Laboratory data

composition, source, unit cell volume [Å³]
"K5AuI2O2 (Pbam, Z = 2, diffraction)", measured, 557
"CdSnO3 (Pnma, 20 atoms per cell, powder)", measured, 240
"CeSc3B4O12 (R32, hexagonal axes, 60 atoms per cell, diffraction)", measured, 662
"KZnF3 (Pm-3m, Z = 1)", measured, 67
"Rb3PbCl5 (Pnma, 36 atoms per cell, diffraction)", measured, 1140
"CaCuSb (P63/mmc, 6 atoms per cell, diffraction)", measured, 140
"Nb (cubic, Im-3m, 2 atoms per cell)", measured, 36
"C14H12CoN2O10 (P-1, Z = 1, 293 K, diffraction)", measured, 381
"H2C2N (Pna21, Z = 8, 245 K, diffraction)", measured, 419
"NiSnCu2 (Fm-3m, Z = 4)", measured, 212
"Ba2MnReO6 (rock-salt-ordered double perovskite, Fm-3m, 40 atoms per cell)", measured, 549
"K2NpF6 (β1, P-62m, Z = 1)", measured, 139
"AgC2O5N5H4 (Cc, 68 atoms per cell, 298 K, diffraction)", measured, 697
"Nb3Sn (Pm-3n, Z = 2, X-ray diffraction)", measured, 148
"TiPd3 (D0_24, P63/mmc, 16 atoms per cell)", measured, 233
"PuPb3 (AuCu3 type, Pm-3m, Z = 1, X-ray diffraction)", measured, 111